Computed values

tetragonal MgAg2SnSe4 (space group P-42m), uniaxial [001] strain of +1.5% by PET-MAD-S 1.6 (machine-learned potential) → lowest Γ-point phonon frequency excluding acoustic modes (imaginary reported as negative) 37.12 cm⁻¹
cubic VIrSi (space group F-43m) by r2SCAN → lowest Γ-point phonon frequency excluding acoustic modes (imaginary reported as negative) 257.4 cm⁻¹, average lattice thermal conductivity at 300 K 44.34 W/(m K), isotopically pure lattice thermal conductivity κ_pure at 300 K, averaged over x, y and z 44.97 W/(m K)
monoclinic In2GaAsPSb (space group Cm), +1.12% [100]/[010] shear strain by r2SCAN → lowest Γ-point phonon frequency excluding acoustic modes (imaginary reported as negative) 50.06 cm⁻¹
Ag5Al (space group P4/mmm), at 3 GPa by PBEsol → lowest Γ-point phonon frequency excluding acoustic modes (imaginary reported as negative) 61.95 cm⁻¹
tetragonal Ta8AlGaGe2 (space group P422), biaxially strained by -2.4% in the (001) plane by PET-OMAD-S (machine-learned potential) → lowest Γ-point phonon frequency excluding acoustic modes (imaginary reported as negative) 86.61 cm⁻¹
ilmenite-type zinc metagermanate by PBEsol → lowest Γ-point phonon frequency excluding acoustic modes (imaginary reported as negative) 125.8 cm⁻¹, mean electronic dielectric constant ε∞ 4.466, static refractive index n(0) averaged over directions 2.113, ne − no -0.047
sinoite (disilicon dinitride oxide), biaxially strained by -1.6% in the (100) plane by PBEsol → lowest Γ-point phonon frequency excluding acoustic modes (imaginary reported as negative) 198.8 cm⁻¹, average lattice thermal conductivity at 300 K 81.58 W/(m K), isotopically pure lattice thermal conductivity κ_pure at 300 K, averaged over x, y and z 82.77 W/(m K)
cubic antiperovskite Ca3SnO by GAM (remark: doubtful) → lowest Γ-point phonon frequency excluding acoustic modes (imaginary reported as negative) 124.7 cm⁻¹
orthorhombic yttrium orthoaluminate (space group Pnma), under uniaxial strain of +2.4% in the [100] direction, other dimensions fixed by PBEsol → lowest Γ-point phonon frequency excluding acoustic modes (imaginary reported as negative) 125.2 cm⁻¹, mean electronic dielectric constant ε∞ 4.149, static refractive index n(0) averaged over directions 2.037 [experiment: unstrained YAlO3 (Pnma): refractive index 1.95; unstrained YAlO3 (orthorhombic distorted perovskite (Pbnm), Pnma): electronic permittivity 3.7 (single crystal, along c, 300 K, spectroscopic ellipsometry)]
orthorhombic Zr3VN4 (space group Pmm2) by PBEsol → lowest Γ-point phonon frequency excluding acoustic modes (imaginary reported as negative) 161.6 cm⁻¹, λe-ph 0.573, electron mean free path at 300 K 3.320 nm
tetragonal Cd2OTe (space group I-42d), biaxially strained by -1.5% in the (001) plane by PBEsol → lowest Γ-point phonon frequency excluding acoustic modes (imaginary reported as negative) 37.42 cm⁻¹
tetragonal Cu3AgCl4 (space group I-42m), biaxially strained by -0.8% in the (001) plane by HSE06 → lowest Γ-point phonon frequency excluding acoustic modes (imaginary reported as negative) 34.88 cm⁻¹
cubic TiCo3B (space group Pm-3m), in the unit cell of ZrCo3B by r2SCAN (remark: doubtful) → lowest Γ-point phonon frequency excluding acoustic modes (imaginary reported as negative) 126.8 cm⁻¹
orthorhombic ordered MoGe0.5Si1.5 (space group Amm2) by HSE06 → lowest Γ-point phonon frequency excluding acoustic modes (imaginary reported as negative) 187.9 cm⁻¹
monoclinic ordered In0.75Al0.25P (space group Pm) by PBEsol → lowest Γ-point phonon frequency excluding acoustic modes (imaginary reported as negative) 51.19 cm⁻¹
CsAuF5 (space group C2/m) by r2SCAN → lowest Γ-point phonon frequency excluding acoustic modes (imaginary reported as negative) 64.08 cm⁻¹
rhombohedral Ga4B3As7 (space group R3m) by PET-OMAD-S (machine-learned potential) → lowest Γ-point phonon frequency excluding acoustic modes (imaginary reported as negative) 38.17 cm⁻¹, average lattice thermal conductivity at 300 K 24.53 W/(m K), in-plane (⊥ c) lattice thermal conductivity at 300 K 28.34 W/(m K), κph ∥ c at 300 K 16.90 W/(m K), isotopically pure lattice thermal conductivity κ_pure at 300 K, averaged over x, y and z 25.12 W/(m K)
orthorhombic InGa2P2Sb (space group Imm2) by PBEsol (remark: doubtful: differences from other cells or methods may come from unequal k-meshes, smearings or other settings) → lowest Γ-point phonon frequency excluding acoustic modes (imaginary reported as negative) 42.28 cm⁻¹
Ti2BC (space group Amm2) by r2SCAN → lowest Γ-point phonon frequency excluding acoustic modes (imaginary reported as negative) 305.6 cm⁻¹
tetragonal SrFeCoP2 (space group I-4m2) by r2SCAN → lowest Γ-point phonon frequency excluding acoustic modes (imaginary reported as negative) 117.6 cm⁻¹
monoclinic Y2CoIr2Ni (space group C2/m) by MACE-MPA-0 (machine-learned potential) → lowest Γ-point phonon frequency excluding acoustic modes (imaginary reported as negative) 83.88 cm⁻¹
monoclinic W3CuAl2 (space group P2/m) by PET-OMat-S (machine-learned potential) → lowest Γ-point phonon frequency excluding acoustic modes (imaginary reported as negative) -27.16 cm⁻¹
TiCu2Al (space group Fm-3m), +1.6% biaxial strain in the (001) plane by optB88-vdW → lowest Γ-point phonon frequency excluding acoustic modes (imaginary reported as negative) 134.1 cm⁻¹
trigonal Bi4P2S3 (space group P-3m1), in the unit cell of Bi4As2S3 by r2SCAN+D3(BJ) → lowest Γ-point phonon frequency excluding acoustic modes (imaginary reported as negative) -37.34 cm⁻¹